First-principles data

formula & symmetry & case & method & remark & result & experiment \\
\hline
HfSnO4 & C2/c & +1.5% biaxial strain in the (100) plane & DD-r2SCANH & - & calculated lowest direct band-gap energy E_dir 5.706 eV & - \\
half-Heusler PtTiGe & #216 & - & evGW0 & - & calculated Eg 1.25 eV & - \\
CsOsP₂O₈ & #147 & - & DFT (r2SCAN) & - & average QTAIM charge of Cs 0.92 e; average QTAIM charge of Os 2.54 e; average QTAIM charge of P 3.87 e; average QTAIM charge of O -1.40 e & - \\
VMo2TaS8 & P3m1 & - & DFT (r2SCAN) & doubtful & density of states within about 0.4 eV of the Fermi energy 0.231 states/eV per atom; spin polarization near EF -14.00 % & - \\
CrBrCl₂ & #12 & - & hybrid DFT (HSE06) & - & calculated minimum vertical gap between the valence and conduction bands 3.47 eV & - \\
matlockite-type BaBrF & P4/nmm & - & hybrid DFT (HSE06) & - & calculated minimum vertical gap between the valence and conduction bands 6.06 eV; bandgap calculated with spin–orbit coupling (SOC) 5.87 eV; calculated lowest direct energy gap with spin–orbit effects 5.87 eV & optical gap = 7.6 eV (excitation spectrum threshold), band gap = 8.3 eV (excitation spectrum threshold) \\
Ca3Ni2Cu2Sb4 & P-3m1 & - & DFT (r2SCAN) & - & Sb 5p orbital occupancy per atom 4.3; occupied Sb 5p band center relative to the Fermi level -2.93 eV & - \\
PtCu₂Si & #71 & - & DFT (r2SCAN) & - & ΔHf -0.27 eV/atom & - \\
ZrMo₂ on top of AlN(0001̄) & - & - & DFT (r2SCAN) & - & interfacial energy 1.65 J m⁻² & - \\
W₃TiB₄ & #25 & - & DFT (r2SCAN) & - & atomic volume 10.3 Å^3/atom & - \\
La₃Si₃Cl₂ & #12 & - & r2SCAN+rVV10 & - & CIELAB lightness L* 67; redness (a*) 2; b* -1; chroma C* 2 & - \\
Pb₃Cu₃P₄O₁₆ & #15 & - & r2SCAN+U & - & NN P–O separation 1.52 Å; NN Cu–O separation 1.92 Å; NN Pb–O separation 2.35 Å & - \\
Sn₃GeO₈ & #113 & - & DFT (r2SCAN) & - & atomic volume 11.4 Å^3/atom & - \\
K2TlVSe4 & I-42m & at 0.5 GPa & DFT (r2SCAN) & - & ΔV/V -2.445 % & - \\
Ir₆Ba₄O₁₉ & #197 & - & DFT (r2SCAN) & - & Ba 5p orbital occupancy per atom 5.9; occupied Ba 5p band center relative to the Fermi level -11.34 eV; Ir 5d orbital occupancy per atom 6.4; occupied Ir 5d band center relative to the Fermi level -4.37 eV; O 2p orbital occupancy per atom 4.9; occupied O 2p band center relative to the Fermi level -3.98 eV & - \\
Zn₄PtPd₃ & #47 & - & DFT (r2SCAN) & elastically unstable & volumetric mass density 11.5 g/cm³ & - \\
Bi₂ZnTiO₆ (bismuth zinc titanate) & #8 & - & r2SCAN+rVV10 & - & bulk/shear modulus ratio 2.16; longitudinal wave velocity 4.13 km s⁻¹; transverse elastic wave velocity vt 2.21 km s⁻¹; vm 2.47 km s⁻¹; Debye temperature (ΘD) 308 K; minimal lattice thermal conductivity (k_min) 0.84 W/(m·K) & - \\
In₀.₃₁₂₅Ga₀.₆₈₇₅As–Al₀.₇₅Ga₀.₂₅As₀.₉₃₇₅P₀.₀₆₂₅ heterointerface, strained to GaAs (001) & - & - & HSE06+SOC & - & conduction-band offset (Al₀.₇₅Ga₀.₂₅As₀.₉₃₇₅P₀.₀₆₂₅ minus In₀.₃₁₂₅Ga₀.₆₈₇₅As) 0.514 eV; valence-band offset (In₀.₃₁₂₅Ga₀.₆₈₇₅As minus Al₀.₇₅Ga₀.₂₅As₀.₉₃₇₅P₀.₀₆₂₅) 0.576 eV; calculated band gap of In₀.₃₁₂₅Ga₀.₆₈₇₅As 0.878 eV; calculated band gap of Al₀.₇₅Ga₀.₂₅As₀.₉₃₇₅P₀.₀₆₂₅ 1.97 eV & - \\
CsTh2(PO4)3 & C2/c & holes & r2SCAN+SOC & - & maximum power factor per unit relaxation time (PF/τ) at room temperature 6.0 ×10¹⁰ W/(m K² s) & - \\
AgK₂As₃Se₆ & #14 & As_Ag center & r2SCAN+rVV10 with HSE06 band edges & further charges may be stable & zero-phonon transition energy for electron capture by the q = +2 defect 1.45 eV; Franck–Condon shift for electron capture at charge +2 0.59 eV; average vibrational quantum for electron capture by a centre of charge +2 12 meV; lower-bound estimate of the Huang–Rhys parameter S for electron trapping in charge state +2 50.6; classical activation energy for non-radiative electron capture by a centre of charge +2 0.32 eV; vertical emission energy for radiative electron capture by the +2 state 0.87 eV & - \\
CaBaTe₂ & #166 & - & PET-OMAD-S (machine-learned potential) & - & bulk modulus B 34 GPa & - \\
WFeCl₅ & #15 & - & r2SCAN+U+rVV10 shifted to the HSE06 gap & - & RI (λ = 589 nm, ⊥ ab plane) 1.96; refractive index for 589 nm light polarised parallel to the a-axis 2.05; refractive index n along [010] at λ = 589 nm 2.06 & - \\
NiNbAs₂ & #62 & - & r2SCAN+rVV10 & - & atomic volume 15.3 Å^3/atom & volume = 15.42 Å³/atom (diffraction) \\
RhPtCuSn & F-43m & - & DFT (r2SCAN) & - & abs. cross section per particle volume (small sphere in water, 400–700 nm) 21 μm²/μm³; abs. cross section per particle volume (small sphere in water, 700–1350 nm) 6.9 μm²/μm³ & - \\
BaZnF₄ (barium zinc fluoride) & #36 & - & vdW-DF-cx & - & bulk modulus B 58 GPa & - \\
MgLiP & #186 & - & DFT (r2SCAN) & - & ΔHf -0.81 eV/atom & - \\
Ni12ZnIn3 & P4/mmm & - & DFT (r2SCAN) & - & average QTAIM charge of Ni -0.16 e; average QTAIM charge of Zn 0.31 e; average QTAIM charge of In 0.54 e & - \\
Al₅Ag₇Ba & #44 & - & DFT (r2SCAN) & - & R(450 nm) 64 %; R(550 nm) 66 %; R(633 nm) 68 %; R(650 nm) 69 % & - \\
SiSe₂ (silicon diselenide) & #140 & V_Se center, at the allowed chemical potentials that minimize its formation energy & r2SCAN+rVV10 with HSE06 band edges & - & charge-state 0 formation energy (EF at the VB maximum) 1.65 eV; charge-state -1 formation energy (EF at the VB maximum) 3.98 eV; charge-state -2 formation energy (EF at the VB maximum) 7.05 eV & - \\
PtV₃N & #12 & - & vdW-DF-C09 & - & density of states within about 0.2 eV of the Fermi energy 0.847 states/eV per atom & - \\
half-Heusler BiPdLu & #216 & - & r2SCAN+rVV10 & - & atomic volume 23.7 Å^3/atom & - \\
MgAgF₄ & #14 & - & hybrid DFT (HSE06) & - & calculated Eg 2.83 eV & - \\